According to rev-vdW-DF2, 2H-tungsten ditelluride (P6_3/mmc) has a D_calc of 9.544 g/cm³, a mean NN distance of 2.737 Å, a cell length a of 3.536 Å and a W-site bond length averaged over the 6 nearest neighbours of 2.737 Å. In experiments on WTe2 (Pmn21), the density is 9.43 g/cm³.
According to r2SCAN+rVV10, SnMgLi2Te4 (P2/m) has a D_calc of 5.28 g/cm³, an energy relative to the most stable decomposition products of 69 meV atom⁻¹, a cohesive energy of 3.03 eV/atom and a DOS(EF) of 0.36 per eV per atom.
At the r2SCAN+rVV10 level, La3CaON3 (R3m) shows a D_calc of 6.11 g/cm³, an energy relative to the most stable decomposition products of 46 meV atom⁻¹ and a cohesive energy of 5.99 eV/atom.
According to r2SCAN, SeIBr2 (Imm2) (wavelength: 633, thickness: 10) has an a* (CIE 1976 L*a*b*) of -1, a color coordinate b* of 4, a CIELAB chroma of 4, a solar absorptivity of a planar surface of 50 %, a luminous transmittance in daylight (10 nm film) of 32 % and a width of the energy window where the principal components of Re ε differ in sign of 2.94 eV.
According to r2SCAN, hexagonal tungsten carbide (P-6m2) (+2.25% isotropic strain within the (10-10) plane) (remark: without LO-TO splitting) has an ω_max(Γ) of 598 cm-1.
At the r2SCAN+rVV10 level, PdSeBr (P4_2/mmc) shows a transport spin polarisation Pt (negative for minority spin) of 0.0 %, a vF (rms) of 8.11 10⁵ m/s, a smallest principal value of the plasma frequency tensor of 1.26 eV, a ρλ product of 22.3 10⁻¹⁶ Ω m², a resistivity times electron mean free path along the axis where the product is smallest of 8.4 10⁻¹⁶ Ω m² and a worst-axis ρλ product of 132.1 10⁻¹⁶ Ω m².
According to r2SCAN, averaged at 300 K, AgK2SbS3 (P2_13) has a mean hole effective mass mh* of 10.22 m₀.
According to r2SCAN, SnTlTeCl (R3m) has an average volume per atom of 33.8 A^3/atom.
At the r2SCAN level, Sm2Mg7Bi2Sb5 (P-3m1) shows a D_calc of 5.56 g/cm³ and a DOS(EF) of 0.20 per eV per atom.
At the r2SCAN level, AlSc3B (Pm-3m) shows a theoretical band-gap energy of 0.00 eV.
According to r2SCAN, CrHo2O6 (P2_1/m) has a D_calc of 6.75 g/cm³ and an energy relative to the most stable decomposition products of -43 meV atom⁻¹.
According to r2SCAN+rVV10, averaged at 300 K, In3ICl2 (Cmcm) has a mean hole effective mass mh* of 0.50 m₀.
At the r2SCAN level, alpha′-InAg3 (-1.5% biaxial strain parallel to (001), zero out-of-plane strain) shows a c-axis resistivity scaling figure of merit (ρ0λ) of 9.162 10⁻¹⁶ Ω m² and an avg. in-plane stress (+ = tension) of -2.900 GPa.
At the GFN1-xTB (tight binding) level, zinc-blende aluminum arsenide (F-43m) (+0.75% isotropic strain within the (110) plane) shows a strain energy per atom of 0.890 meV atom⁻¹ and an avg. in-plane stress (+ = tension) of 0.888 GPa.
At the PBEsol level, AcBaTe2 (P6_3/mmc) (wavelength: 633, thickness: 200) shows a CIELAB chroma of 16, a solar absorptivity of a planar surface of 69 %, a luminous transmittance in daylight (200 nm film) of 20 %, a width of the energy window where the principal components of Re ε differ in sign of 0.00 eV and a reflectance difference between polarizations at 633 nm of 4 points.
According to r2SCAN, AlCuPt2 (P3m1) has a formation energy from the elements of -0.36 eV/atom.
At the an optimally tuned hybrid with spin-orbit coupling level, V2Ta3K3O14 (P31m) shows a theoretical band-gap energy of 4.52 eV.
According to r2SCAN, Cs2YCuBr6 (Fm-3m) has an average volume per atom of 33.0 A^3/atom.
According to HSE06, cubic strontium titanate has a theoretical lowest direct bandgap of 3.71 eV. In the lab, it shows a smallest direct gap of 3.75 eV (cubic perovskite).
According to phonons alone in PBEsol, at 300 K, IrBaP (P2_13) has a 300 K mean free path of conduction electrons of 6.4 nm.
At the r2SCAN level, SrCs2Ge4 (I-4) shows an average volume per atom of 38.2 A^3/atom.
At the r2SCAN level, Zr8O3 (I4/mmm) shows a D_calc of 6.82 g/cm³, an energy relative to the most stable decomposition products of 74 meV atom⁻¹, a cohesive energy of 6.49 eV/atom and a DOS(EF) of 0.63 per eV per atom.
According to PBEsol, 2H-gallium phosphide has a D_calc of 4.163 g/cm³, a mean NN distance of 2.351 Å, a cell length a of 3.832 Å, a unit-cell edge length c of 6.317 Å and a Ga-site bond length averaged over the 4 nearest neighbours of 2.354 Å. In experiments on GaP (P63mc), a = 3.839, c = 6.34 Å (nanostructure, powder X-ray diffraction). In experiments on GaP (zinc blende, F-43m), the density is 4.1 g/cm³ (direct measurement).
According to revPBE, tin dioxide (SnO2) (P3_221) has an average volume per atom of 19.6 A^3/atom. Experiment gives SnO2 (P42/mnm) a volume of 11.97 Å³/atom (diffraction).